Simulation summary

crystal, space group, case, theory, remark, highest Γ-point phonon frequency [cm^-1], observed
trigonal VTa3C2P2, P-3m1, -, PET-MAD-S 1.6 (machine-learned potential), without LO-TO splitting, 594, -
trigonal RbFeMo2O8 (rubidium iron molybdate), P-3m1, -, vdW-DF-cx, without LO-TO splitting, 936, -
tetragonal KSi (potassium monosilicide), I4_1/acd, -, r²SCAN, without LO-TO splitting, 487, -
triclinic CsHIF7, P-1, -, r²SCAN, without LO-TO splitting, 2628, -
NbIr8, I4/mmm, -, SevenNet-0 (machine-learned potential), without LO-TO splitting, 163, -
orthorhombic NbMo2TiC4, Pmm2, -, GGA-PBEsol, without LO-TO splitting, 677, -
ZnS2, Pa-3, -, r²SCAN, without LO-TO splitting, 502, -
K2BaSrSb2, P-4m2, -, SevenNet-l3i5 (machine-learned potential), without LO-TO splitting, 103, -
tetragonal BaC4O4 (barium squarate), I4/mcm, -, r²SCAN, without LO-TO splitting, 1820, -
Pb4O2SBr2, C2/m, -, r²SCAN, without LO-TO splitting, 438, -
tetragonal calcium titanium trioxide perovskite, -, uniaxial strain ε = +1.5% along [110], HSE, without LO-TO splitting, 859, -
LaAlO3, Imma, on the lattice of YAlO3, HSE, without LO-TO splitting, 860, -
orthorhombic PtFe3Zr8, C222, -, MACE-MPA-0 (machine-learned potential), without LO-TO splitting, 226, -
orthorhombic PdCoSi2, Pmc2_1, -, GGA-PBEsol, without LO-TO splitting, 438, -
tetragonal SnSe3, P4/mmm, -, LDA, without LO-TO splitting, 181, -
monoclinic Pd2SrS4, P2_1/m, -, r²SCAN, without LO-TO splitting, 467, -
perovskite potassium trifluorocobaltate(II), -, -, r2SCAN+U, without LO-TO splitting, 443, highest zone-centre phonon 422.9 cm⁻¹ (infrared reflectivity fit)
monoclinic Al4N3P, Pm, -, PET-OMAD-S (machine-learned potential), without LO-TO splitting, 718, -
monoclinic ordered In0.5Ga0.5As0.25P0.5Sb0.25, P2, (100) plane strained biaxially by -1%, r²SCAN, without LO-TO splitting, 317, -
cubic ZnAgAuHf, F-43m, lattice parameters set to HfAuCuZn values, HSE, without LO-TO splitting, 166, -
tetragonal Al2GaP2As, I-4m2, uniaxial strain ε = +1.5% along [110], GGA-PBEsol, without LO-TO splitting, 433, -
hexagonal AlCdLa3S7, P6_3, -, r²SCAN, without LO-TO splitting, 464, -
orthorhombic Co5NiMoTi, Pmm2, -, EAM (force field), without LO-TO splitting, 320, -
NiAl3, Pmmm, "+1.6% biaxial strain in the (001) plane, other dimensions held", EAM (force field), without LO-TO splitting, 362, -